{"compound": "tetragonal ThNi2Si2(101)", "space_group": "I4/mmm, no. 139", "system": "outermost layer Si, subsurface Ni", "method": "DFT (r2SCAN)", "outer atoms move out from slab middle (Si) [Å]": -0.05}
{"compound": "4H-SiC", "space_group": "P63mc", "system": "Ga on Si's site next to interstitial H", "method": "DFT (r2SCAN)", "metastable transition level above valence band (-1/-2) [eV]": 1.25}
{"compound": "HfZr2Pd2", "space_group": "P4/mbm", "method": "DFT (r2SCAN)", "states at Fermi level with spin-orbit coupling [per eV per atom]": 0.91}
{"compound": "orthorhombic ZrNb3CN3", "space_group": "Amm2, no. 38", "method": "DFT (r2SCAN)", "volume [Å³ per atom]": 11.3}
{"compound": "melt-quenched amorphous In0.74Ga0.14Zn0.12O1.44", "method": "r2SCAN with HSE06's shift", "remark": "a learned potential made the glass", "refractive index at 633 nm": 2.115}
{"compound": "enargite-type copper(I) tetrathiophosphate", "system": "biaxially strained by -0.5% in the (010) plane", "method": "DFT (r2SCAN)", "lattice constant a [Å]": 7.185, "lattice constant b [Å]": 6.318, "lattice constant c [Å]": 6.008, "density [g/cm³]": 4.260, "mean distance to the nearest neighbour [Å]": 2.152, "shortest distance from S to its first shell of neighbours [Å]": 2.078, "lab value": "Cu3PS4 (Pmn21): a = 7.282, b = 6.339, c = 6.075 Å (diffraction, on the paper's own axes)"}
{"compound": "B1 magnesium monoxide", "method": "r2SCAN shifted to the HSE06 gap", "refractive index at long wavelengths": 1.68, "electronic permittivity": 2.84, "refractive index at 589 nm": 1.70, "Abbe number": 68, "onset of direct absorption at 1 per μm [eV]": 6.54, "computed onset above band gap [eV]": 0.00, "lab value": "refractive index = 1.74 (at 589 nm), electronic permittivity = 2.95 (table mostly at 300 K)"}
{"compound": "monoclinic AgAl2O4", "space_group": "P21/m, no. 11", "method": "hybrid DFT (HSE06)", "computed least direct gap [eV]": 1.28}
{"compound": "trigonal ZrTa4Nb", "space_group": "P-3m1, no. 164", "method": "DFT (r2SCAN)", "elastic constant (C11) [GPa]": 246, "elastic constant (C12) [GPa]": 141, "elastic constant (C13) [GPa]": 135, "elastic constant (C33) [GPa]": 244, "elastic constant (C44) [GPa]": 46.4, "elastic constant (C14) [GPa]": -7.1}
{"compound": "tetragonal LuTi2Ga4", "space_group": "I4/mmm, no. 139", "method": "DFT (PBEsol)", "lowest optical phonon at the zone centre (negative if imaginary) [cm⁻¹]": 81.85}
{"compound": "tetragonal Ca2CrF6", "space_group": "P42/mnm, no. 136", "method": "r2SCAN+U", "net magnetic moment [μB per atom]": 0.44}
{"compound": "iridarsenite (iridium diarsenide)", "method": "DFT (r2SCAN)", "computed smallest direct gap [eV]": 1.182}
{"compound": "vanadium(110) deposited on magnesium oxide (110)", "method": "r2SCAN+rVV10", "spacing [Å]": 2.24}
{"compound": "trigonal CaLaPd2Zn2", "space_group": "P-3m1, no. 164", "method": "DFT (r2SCAN)", "quadrupole coupling size (La) [MHz]": 21.6, "highest NQR line (La) [MHz]": 4.63, "field gradient Vzz (Pd) [×10²¹ V/m²]": 7.60, "field gradient's asymmetry (Pd)": 0.00, "quadrupole coupling size (Pd) [MHz]": 121, "highest NQR line (Pd) [MHz]": 36.4}
{"compound": "tetragonal K2SnBr6 (potassium hexabromostannate(IV))", "space_group": "I4/m, no. 87", "system": "fixed K2GeBr6 cell", "method": "hybrid DFT (HSE06)", "onset of strong absorption (10 per μm) [eV]": 3.763, "reflectance at 589 nm [%]": 9.727, "refractive index at 589 nm": 1.907, "extinction coefficient at 589 nm": 0.000, "refractive index at 193 nm": 2.804, "extinction coefficient at 193 nm": 0.380}
{"compound": "alpha-aluminum(III) oxide", "system": "Ga-on-Al substitution adjacent to a C-on-Al substitution (GaAl–CAl)", "method": "PBE0", "remark": "C_Al–Ga_Al(-1) has rearranged away from the named sites", "transition level above valence band (+1/-1) [eV]": 5.16}
{"compound": "trigonal BaGe4O9 (barium tetragermanate)", "space_group": "P321, no. 150", "system": "missing O atom (VO), 6g (0.25, 0.51, 0.33), in the defect's most favourable growth limit", "method": "r2SCAN with HSE06 band edges", "remark": "further charges may be stable; The perfect crystal gains by a distortion that a defect or a carrier set off in another calculation, so it is probably unstable at 0 K, and these numbers are for the undistorted form", "formation energy with Fermi level at valence band top (charge +2) [eV]": -4.67, "formation energy with Fermi level at valence band top (charge +1) [eV]": -1.66, "formation energy with Fermi level at valence band top (charge 0) [eV]": 0.80}
{"compound": "rhombohedral Nb2IrCo", "space_group": "R-3m, no. 166", "method": "OFR2", "remark": "doubtful: it includes the strain energy of another functional's geometry", "formation energy [eV per atom]": -0.16}
{"compound": "CaMg2(PO4)2", "space_group": "P-3", "system": "at 600 K", "method": "DFT (r2SCAN)", "cubic forces at classical thermal displacements percent of harmonic": 20}
{"compound": "trigonal CaYIrO6", "space_group": "P-31c, no. 163", "method": "DFT (r2SCAN)", "elastic constant (C11) [GPa]": 215, "elastic constant (C12) [GPa]": 110, "elastic constant (C13) [GPa]": 65.2, "elastic constant (C33) [GPa]": 82.0, "elastic constant (C44) [GPa]": 50.6, "elastic constant (C15) [GPa]": 7.6}
{"compound": "ZnAlPO", "space_group": "Pca21", "method": "DFT (PBEsol)", "static dielectric constant": 12.8}
{"compound": "monoclinic Ba6Te2Se3S(100)", "space_group": "C2/m, no. 12", "system": "outermost layer Ba2TeSe, subsurface Ba2SeS", "method": "r2SCAN+rVV10", "outer atoms move out from slab middle (Te) [Å]": 0.11, "outer atoms move out from slab middle (Se) [Å]": -0.12}
{"compound": "Sc5HfLi4", "space_group": "P4/mmm", "system": "on the lattice of Sc5HfCu4", "method": "PET-OMat-S (machine-learned potential)", "bulk modulus [GPa]": 66}
{"compound": "C11H9NO4", "space_group": "P-1", "method": "hybrid DFT (HSE06)", "computed band gap [eV]": 3.00}
{"compound": "monoclinic MoAs2 (molybdenum diarsenide)", "space_group": "C2/m, no. 12", "system": "relaxed from C2", "method": "hybrid DFT (HSE06)", "computed band gap [eV]": 0.00, "lab value": "band gap = 0 eV (a metal, no gap)"}
{"compound": "orthorhombic Nb2VIr", "space_group": "Ama2, no. 40", "method": "DFT (r2SCAN)", "resistivity times mean free path along worst axis [×10⁻¹⁶ Ω m²]": 14.4}
{"compound": "Ca2ScOsO6", "space_group": "P21/c", "method": "DFT (r2SCAN)", "quadrupole coupling size (Sc) [MHz]": 3.77, "highest NQR line (Sc) [MHz]": 0.797}
{"compound": "triclinic LaMnN3", "space_group": "P-1, no. 2", "method": "DFT (r2SCAN)", "quadrupole coupling size (Mn) [MHz]": 47.0, "highest NQR line (Mn) [MHz]": 13.8}
{"compound": "P-4m2 CdZnTe2(100) [zincblende (110)] on I-42d AgInTe2(110)", "method": "r2SCAN+rVV10 with HSE06 band edges", "remark": "not checked against measurements", "valence offset (film less substrate) [eV]": -0.18, "conduction offset (film less substrate) [eV]": 0.56}
{"compound": "rhombohedral BaTl2As2", "space_group": "R-3m, no. 166", "method": "PET-OMat-S (machine-learned potential)", "elastic constant C44 [GPa]": 18.87, "Poisson's ratio (Hill average)": 0.247, "longitudinal speed of sound in a polycrystal [km/s]": 2.833, "transverse speed of sound in a polycrystal [km/s]": 1.643, "elastic Debye temperature [K]": 168.5}
{"compound": "rhombohedral YCuO3", "space_group": "R-3c, no. 167", "method": "hybrid DFT (HSE06)", "computed band gap [eV]": 0.00}
{"compound": "monoclinic La2Ti2O7 (lanthanum dititanate)", "space_group": "P21, no. 4", "method": "DFT (r2SCAN)", "hydrostatic bulk modulus [GPa]": 137}